Simulation summary

compound	space group	case	experimental value	theory	remark	result
fluorite-type LaH2	Fm-3m	+3% biaxial strain in the (001) plane, other dimensions held	unstrained LaH2 (Fm-3m): resistivity = 30 μΩ cm (295 K)	DFT (r2SCAN)	-	minimum optical phonon frequency ω_min at the Γ point (imaginary modes negative) 739.5 cm^-1; ρ_ab (phonon-limited, 300 K) 26.69 uOhm cm; ρ_c (phonon-limited, 300 K) 24.69 uOhm cm; electron-phonon coupling parameter 0.284; electron mean free path at 300 K 7.056 nm
V₃HfSe₈	P1, No. 1	-	-	MACE-MPA-0 (machine-learned potential)	-	minimum optical phonon frequency ω_min at the Γ point (imaginary modes negative) 53.10 cm^-1
NiAgCu2	P4/mmm	-	-	DFT (r2SCAN)	without LO-TO splitting	highest optical phonon frequency at Γ 240 cm^-1
KB₅O₇(OH)₂·H₂O	P2₁/c, No. 14	-	-	DD-r2SCANH	-	DD-r²SCANH direct–fundamental gap difference E_g,dir − E_g 0.00 eV
CsRbSnO2	P21/m	-	-	r2SCAN+rVV10	-	density 4.75 g/cc; ΔE vs. competing phases 22 meV atom⁻¹; cohesive energy per atom 3.68 eV atom⁻¹
HgAt	I4/mmm	-	-	r2SCAN+rVV10	-	calculated electronic band gap 1.1 eV
SrBaNBr	P2/m, No. 10	-	-	PET-OMAD-S (machine-learned potential)	-	transverse acoustic velocity v_T in polycrystalline form 2.065 km s⁻¹; Debye characteristic temperature from elastic data 230.2 K
TiBr₂	Fm3̄m, No. 225	-	-	DFT (PBEsol)	-	minimum optical phonon frequency ω_min at the Γ point (imaginary modes negative) 153.8 cm^-1
Mg₂CaAs₂	P3̄m1, No. 164	-	-	PET-MAD-S 1.6 (machine-learned potential)	-	direction-averaged lattice contribution to the thermal conductivity at 300 K 6.945 W m-1 K-1; κ_L perpendicular to c at 300 K 7.566 W m-1 K-1; lattice contribution to the c-axis thermal conductivity at 300 K 5.704 W m-1 K-1; isotopically pure lattice thermal conductivity κ_pure at 300 K, averaged over x, y and z 7.039 W m-1 K-1
AlScCu₂O₄	P3̄m1, No. 164	(1+1) SL	-	hybrid DFT (HSE06)	-	calculated electronic band gap 3.5 eV
Rh₂SrSb₂	I4/mmm, No. 139	-	-	DFT (r2SCAN)	-	density 7.80 g/cc; cohesive energy per atom 4.29 eV atom⁻¹; density of states at the Fermi level 0.64 per eV per atom
Al₄ThC₄	I4/m, No. 87	-	-	DFT (PBEsol)	-	near-Fermi-level density of states (DOS, window half-width ≈ 0.2 eV) 0.100 states/eV per atom; G_VRH 104.8 GPa; VRH-averaged elastic modulus E 260.8 GPa; elastic stiffness c11 313.2 GPa; elastic stiffness c12 95.92 GPa; elastic stiffness c13 82.38 GPa